compound	space group	case	experimental value	theory	remark	result
hexagonal Ta6Ga5	P6_3/mmc	-	-	r²SCAN	-	colour CIELAB (L*) 77; colour CIELAB (a*) 0.00; colour CIELAB (b*) 4; colour CIELAB (C*) 4
triclinic Ba3SrSb2O9	P-1	Sb-site W, Wyckoff site 2i, x = 0.31, y = 0.65, z = 0.34	-	r²SCAN with HSE06 band edges	-	unpaired electrons (charge +1) 0.00; unpaired electrons (charge 0) 1; unpaired electrons (charge -1) 0.00
YAgAu4Al2	R-3m	-	-	r²SCAN	-	field gradient Vzz (Ag) 0.98 ×10²¹ V/m²; field gradient's asymmetry (Ag) 0.00; field gradient Vzz (Al) 2.38 ×10²¹ V/m²; field gradient's asymmetry (Al) 0.00; quadrupole coupling size (Al) 8.43 MHz; highest NQR line (Al) 2.53 MHz
monoclinic dimanganese trioxide	C2/c	-	Mn2O3 (Ia-3): volume = 10.45 Å³/atom (diffraction)	r²SCAN+U	-	volume 10.4 Å³/atom
tetragonal Ti2TaPb	P4/mmm	-	-	r²SCAN	-	electrons per atom (filled shells, Ti 3d) 2.9; band centre from the Fermi level (filled shells, Ti 3d) -1.33 eV; electrons per atom (filled shells, Ta 5d) 4.2; band centre from the Fermi level (filled shells, Ta 5d) -1.42 eV; electrons per atom (filled shells, Pb 6s) 1.5; band centre from the Fermi level (filled shells, Pb 6s) -9.46 eV
tetragonal YBi(PO4)2	I-4m2	Y self-interstitial	-	HSE06	-	transition level above valence band (+3/+2) 2.98 eV; transition level below conduction band (+3/+2) 3.26 eV; transition level above valence band (+2/+1) 3.40 eV; transition level below conduction band (+2/+1) 2.84 eV
orthorhombic Rh2GeP	Pmc2_1	-	-	r²SCAN	-	interband ε2 (3 eV) 16; interband ε2 (5 eV) 12
orthorhombic Y2RhB10	Pbam	-	-	r²SCAN	-	resistivity times mean free path along worst axis 34.6 ×10⁻¹⁶ Ω m²
Ba3CaSn3	Cmcm	-	-	r²SCAN	-	colour CIELAB (L*) 75; colour CIELAB (a*) -2; colour CIELAB (b*) 3; colour CIELAB (C*) 4
tetragonal HfNi2P2	I4/mmm	-	-	HSE06	without LO-TO splitting	top optical phonon 510 cm-1
BaYSb	I4/mmm	-	-	PET-MAD-S 1.6 (machine-learned potential)	-	shear modulus (Hill average) 21.16 GPa; Young's modulus (Hill average) 53.62 GPa; elastic constant C11 62.10 GPa; elastic constant C12 28.65 GPa; elastic constant C13 23.29 GPa; elastic constant C33 70.71 GPa
monoclinic Rb2LiI3Br6	C2/m	-	-	mBEEF	-	computed band gap 2.39 eV
monoclinic BaWF6	C2/m	-	-	r²SCAN+U	has imaginary modes	most imaginary phonon frequency -53 cm-1; highest phonon frequency 628 cm-1
Mg2Pb3S3Se2	Imm2	-	-	PBEsol	-	mean electron mass 0.25 m_e
orthorhombic FePd3Au2	Cmmm	-	-	r²SCAN	-	electrons per atom (filled shells, Fe 3d) 6.3; band centre from the Fermi level (filled shells, Fe 3d) -4.04 eV; electrons per atom (filled shells, Pd 4d) 9.4; band centre from the Fermi level (filled shells, Pd 4d) -2.75 eV; electrons per atom (filled shells, Au 5d) 9.7; band centre from the Fermi level (filled shells, Au 5d) -4.18 eV
Mg2WO5	Cmcm	-	-	r²SCAN	without LO-TO splitting	top optical phonon 889 cm-1